DFT results

With HSE06, we obtain for AuSb2F12 (P-1) a calculated electronic band gap of 3.22 eV.
With RS-DDH, we obtain for RbPbRhF6 (F-43m, no. 216) (constrained to the RbBaRhF6 lattice) a calculated electronic band gap of 5.23 eV.
With HSE06, we obtain for Tm2H4Se (R-3m, no. 166) (remark: 4f levels left out) a calculated electronic band gap of 1.84 eV.
Experiment gives Ba2CdB6O12 (R-3) a band gap of 4.59 eV (powder, UV-vis-NIR diffuse reflectance). Calculations on Ba2CdB6O12 (R-3, no. 148) with HSE06 yield a calculated electronic band gap of 6.26 eV.
With HSE06, we obtain for CsLiBaBr4 (P21/m, no. 11) a calculated electronic band gap of 5.40 eV.
With r2SCANh, we obtain for Tl2Pb2ZrO5 (C2/m, no. 12) a calculated electronic band gap of 1.94 eV.
Calculations on ScV2O6 (Cm) with r2SCAN+U yield a calculated electronic band gap of 0.65 eV.
Calculations on FeCo4Ni8 (C2/m, no. 12) (under an applied pressure of 6 GPa) with PBEsol yield a calculated electronic band gap of 0.00 eV.
Calculations on aluminum potassium sulfate (P-3m1, no. 164) with HSE06 yield a calculated electronic band gap of 7.81 eV.
Calculations on ThPd5Au2 (I4/mmm, no. 139) with r2SCAN yield a calculated electronic band gap of 0.00 eV.
Calculations on SrY2S3 (Immm, no. 71) with HSE06 yield a calculated electronic band gap of 0.00 eV.
Calculations on Na8Mn4O11 (P1, no. 1) with r2SCAN+U yield a calculated electronic band gap of 1.88 eV.